When CuNb4S8 in #194 is calculated with HSE, the theoretical E_gap is 0.00 eV.
When BaCs3F9Mn2 in #164 is calculated with r2SCAN+U, the effective hole mass parallel to the ab plane is 38 m_e.
We ran r²SCAN on GeInRh in #189 and found that its EFG tensor eigenvalue Vzz for In is -2.52 ×10²¹ V/m², its electric field gradient asymmetry η at the indium nucleus is 0.33, its magnitude of the In quadrupole coupling constant is 47.1 MHz, its highest NQR transition frequency for In is 7.78 MHz, its EFG tensor eigenvalue Vzz for Ge is 2.55 ×10²¹ V/m² and its electric field gradient asymmetry η at the germanium nucleus is 0.42.
When Al2GaP3 in #156 (-0.8% [0001] uniaxial strain) is calculated with r²SCAN, the mean strain normal to the load axis is 0.161 %.
We ran r²SCAN on AsBaF5 in #57 and found that its hole effective mass along the c axis is 2.0 m_e, its m*h,b is 5.0 m_e and its hole mass along the a-axis is 6.5 m_e.
When C2H7ClN4O4S in #2 is calculated with r2SCAN+rVV10, the effective mass mn* for electrons 5° away from [1−1−1] is 1.6 m_e and the conduction-band effective mass 22° off the bc-plane normal is 5.8 m_e.
When AlGaIn6Sb8 in #160 is calculated with HISS+SOC, the theoretical lowest direct bandgap is 0.190 eV.
When CdS3Te2Zn4 in #160 ((11-20)-plane biaxial strain: +1.5%) is calculated with r²SCAN, the theoretical lowest direct bandgap is 0.641 eV.
When Te on Se's site in Mg2TeSe in I-42d (in the growth that favours it most) is calculated with r2SCAN+rVV10 with HSE06 band edges, the formation energy for EF in the middle of the band gap is -0.01 eV.
When Cu3InPd12 in #123 is calculated with r²SCAN, the avg. Bader vol. (Pd) is 15.5 Å^3, the avg. Bader vol. (Cu) is 11.2 Å^3 and the avg. Bader vol. (In) is 14.2 Å^3.
We ran r²SCAN on O4RuSr in #88 and found that its convex hull distance ΔE_hull is 0.0 meV/atom, its energy of cohesion is 5.05 eV/atom and its ρ_calc is 4.80 g/cm^3.
We ran r²SCAN on Mo3Si in contact with SiGe (110) and found that its specific interface energy γi is 1.38 J/m2.
When amorphous Al52Hf32Si16 oxynitride with 10% N is calculated with r2SCAN+rVV10 (remark: a learned potential made the glass), the minimum thermal conductivity at room temperature (Cahill-Pohl model) is 1.1 W/mK, the high-temperature minimum thermal conductivity (Cahill model) is 1.3 W/mK, the longitudinal wave velocity is 5.78 km/s and the transverse speed of sound is 3.12 km/s.
When famatinite-type Cu3SbSe4 is calculated with r²SCAN, the ħω_max is 26 meV.
When a (121) slab of Ag4Pr3Sn4 in #71 is calculated with r²SCAN, the molecular NH3 adsorption energy (DFT, r2SCAN) is -1.06 eV.
When a (102) slab of melilite-type Ca2Ge2O7Zn is calculated with r²SCAN, the surface energy σ is 0.95 J/m2.
When S3Te4Y8Zn in #166 is calculated with r2SCAN+rVV10, the Y 4d projected DOS at the Fermi level (states/eV per Y atom) is 0.86, the Zn 3d projected DOS at the Fermi level (states/eV per Zn atom) is 0.017, the Te 5s projected DOS at the Fermi level (states/eV per Te atom) is 0.007, the Te 5p projected DOS at the Fermi level (states/eV per Te atom) is 0.15 and the S 3p projected DOS at the Fermi level (states/eV per S atom) is 0.058.
When GePtSe in #29 is calculated with r2SCAN with spin–orbit coupling (remark: The undoped crystal's own electrons and holes change the coefficient by 10 μV/K or more up to 10¹⁸ per cm³ at 600 K and up to 10¹⁹ at 900 K, and the second set's often at heavier doping and lower temperature too. Those values, of which some even have their sign reversed, hang on the gap, and on giving electrons and holes the same relaxation time. r2SCAN usually makes a gap too narrow. HSE06 gives these bands a gap of 0.86 eV), the S_undoped(300 K) is -303 uV/K, the S_undoped(600 K) is -154 uV/K and the S_undoped(900 K) is -111 uV/K.
We ran PET-OMat-S (machine-learned potential) on AgBaCuGeS3Se in #1 and found that its lowest Γ-point phonon frequency excluding acoustic modes (imaginary reported as negative) is 42.02 1/cm.
When H4MgRb2 in #139 (fixed Cs2MgH4 cell) is calculated with GGA-PBEsol, the GH is 11.48 GPa, the Hill-averaged Young's modulus is 24.89 GPa, the elastic stiffness constant C11 is 33.08 GPa, the elastic stiffness constant C12 is 7.09 GPa and the elastic stiffness constant C13 is 3.50 GPa.
When HgMgTe2 in #115 is calculated with WC, the atomic volume is 33.9 Å³/atom.
When SrTbCuTe3 in Cmcm is calculated with r2SCAN+rVV10 shifted to the HSE06 gap (remark: 4f levels left out), the theoretical offset of the absorption onset above the band gap is 0.63 eV, the direct optical absorption onset E_onset at 10 μm⁻¹ is 2.85 eV, the absorption coefficient at 589 nm from direct transitions is 2.6 per μm and the ideal PCE at 0.5 μm absorber thickness (direct transitions only) is 17.7 %.
When Ba3Bi2O9Te in #165 is calculated with revPBE, the a-axis length is 6.298 Å and the lattice parameter c is 15.199 Å. In experiments on it, a = 6.183, c = 14.864 Å (diffraction).
When CaHNa2Sb in #123 is calculated with r²SCAN, the theoretical direct band gap is 1.79 eV and the theoretical band gap with SOC is 0.75 eV.